Calculated properties

Task: estimate the r²SCAN+rVV10 result for K4BeAs2 (space group R-3m, #166).
Answer: shear modulus 8 GPa and Young's modulus 21 GPa

Q: What does r²SCAN+U give for rutile-type nickelous fluoride?
A: The shear modulus is 43.4 GPa, the Young's modulus is 117 GPa, the Poisson ratio is 0.34, the density is 4.81 g/cm³, the hydrostatic bulk modulus is 124 GPa and the universal anisotropy index is 2.7.
In experiments on NiF2 (P42/mnm), the shear modulus is 45.2 GPa (single crystal, Voigt-Reuss-Hill average of measured single-crystal constants), the Poisson's ratio is 0.331 (rutile, 300 K, Hill average from single-crystal elastic constants, ultrasonic pulse), the density is 4.7 g/cm³ (298 K) and the bulk modulus is 119 GPa.

Q: What does r2SCAN meta-GGA give for TaNbC (space group P3m1)?
A: The shear modulus is 130 GPa, the Young's modulus is 333 GPa, the Poisson ratio is 0.28, the density is 11.3 g/cm³, the hydrostatic bulk modulus is 253 GPa and the universal anisotropy index is 0.74.

Q: What does r2SCAN meta-GGA give for Hf3TaN (space group Pm-3m, #221)?
A: The shear modulus is 102 GPa, the Young's modulus is 257 GPa, the Poisson ratio is 0.26, the density is 13.9 g/cm³, the hydrostatic bulk modulus is 176 GPa and the universal anisotropy index is 0.23.

Q: What does r2SCAN meta-GGA give for BaTm2Se4 (space group Pnma)?
A: The shear modulus is 32 GPa and the Young's modulus is 81 GPa.

Task: estimate the r²SCAN+rVV10 result for Na2GeS3 (space group P-1, #2).
Answer: shear modulus 14 GPa and Young's modulus 35 GPa

Q: What does r2SCAN meta-GGA give for Sc5Zn2Sn (space group I4/mcm, #140)?
A: The shear modulus is 47.1 GPa, the Young's modulus is 117 GPa, the Poisson ratio is 0.24, the density is 4.62 g/cm³, the hydrostatic bulk modulus is 74.7 GPa and the universal anisotropy index is 0.30.

Task: estimate the r²SCAN+rVV10 result for La3RhTe2 (space group I4/mmm).
Answer: shear modulus 27.2 GPa, Young's modulus 70.1 GPa, Poisson ratio 0.29, density 6.73 g/cm³, hydrostatic bulk modulus 55.3 GPa and universal anisotropy index 1.5

Task: estimate the r2SCAN meta-GGA result for FePtAl2 (space group Fm-3m, #225).
Answer: shear modulus 87.4 GPa, Young's modulus 221 GPa, Poisson ratio 0.26, density 9.59 g/cm³, hydrostatic bulk modulus 156 GPa and universal anisotropy index 0.53

Q: What does r2SCAN meta-GGA give for Sc3Pd4Al (space group I4/mmm, #139)?
A: The shear modulus is 35.1 GPa, the Young's modulus is 96.6 GPa, the Poisson ratio is 0.38, the density is 7.20 g/cm³, the hydrostatic bulk modulus is 130 GPa and the universal anisotropy index is 0.22.

Q: What does r2SCAN meta-GGA give for Cs2NiH6 (space group Fm-3m, #225)?
A: The shear modulus is 5.9 GPa, the Young's modulus is 15.5 GPa, the Poisson ratio is 0.32, the density is 3.24 g/cm³, the hydrostatic bulk modulus is 14.4 GPa and the universal anisotropy index is 0.00.

Q: What does r2SCAN meta-GGA give for silver(III) fluoride (space group Pnma, #62)?
A: The shear modulus is 16.1 GPa, the Young's modulus is 35.3 GPa, the Poisson ratio is 0.10, the density is 4.41 g/cm³, the hydrostatic bulk modulus is 13.4 GPa and the universal anisotropy index is 2.8.